Q: What conventional cell volume has been measured for Ca5P3O12F (P63/m, 42 atoms per cell, diffraction)?
A: 524.9 Å³, or 12.50 Å³ per atom.

Q: What conventional cell volume has been measured for TbPO4 (xenotime, I41/amd, 24 atoms per cell, single crystal, single-crystal X-ray diffraction)?
A: 291.2 Å³, or 12.13 Å³ per atom.

Task: give the experimental result for NaCaBe2B2O6F (Cc, 52 atoms per cell, 293 K, diffraction).
Answer: conventional cell volume 525.1 Å³, or 10.10 Å³ per atom

Task: give the experimental result for BaYFeO4 (Pnma, 56 atoms per cell, 295 K, diffraction).
Answer: conventional cell volume 767.1 Å³, or 13.70 Å³ per atom

Task: give the experimental result for Cu3As (I-43d, 64 atoms per cell, diffraction).
Answer: conventional cell volume 887.8 Å³, or 13.87 Å³ per atom

Task: give the experimental result for DyMn2Ge2 (I4/mmm, Z = 2, polycrystal, 300 K, powder X-ray diffraction).
Answer: conventional cell volume 173 Å³, or 17.30 Å³ per atom

Task: give the experimental result for SrHfO3 (E2_1 (perovskite type), Pm-3m, Z = 1, listed as cubic, diffraction).
Answer: conventional cell volume 67.92 Å³, or 13.58 Å³ per atom

Q: What conventional cell volume has been measured for SrGa12O19 (magnetoplumbite, hexagonal, P63/mmc, Z = 2, powder, 16 K, diffraction refinement)?
A: 661.4 Å³, or 10.33 Å³ per atom.